DFT results

Within r²SCAN+U, orthorhombic CuMg14NiO16 (space group Pmmm, No. 47) is found to have a Ni quadrupolar coupling magnitude of 9.93 MHz and a position of the highest-frequency peak in the nickel NQR spectrum of 5.62 MHz. TiNb2Ge (space group Cmcm) was studied in DFT-r2SCAN (remark: metallic, and in good metals electrons carry most of the heat), where its bulk/shear modulus ratio equals 2.59, its speed of longitudinal sound waves equals 5.66 km s⁻¹, its vt equals 2.86 km s⁻¹, its mean sound velocity vm equals 3.21 km s⁻¹, its Debye characteristic temperature equals 369 K and its minimum lattice thermal conductivity equals 0.95 W m-1 K-1. monoclinic F11NaZnZr2 (space group C2/m, No. 12) was studied in DFT-r2SCAN, where its volume equals 14.2 Å^3/atom. Experiment gives it a volume of 13.96 Å³/atom (293 K, diffraction). monoclinic Ba2La3N6Np (space group C2/m, No. 12) was studied in DFT-r2SCAN, where its resistivity–mean free path product along the worst axis equals 84.1 ×10⁻¹⁶ Ω m² and its spin polarization of the current equals 18 %.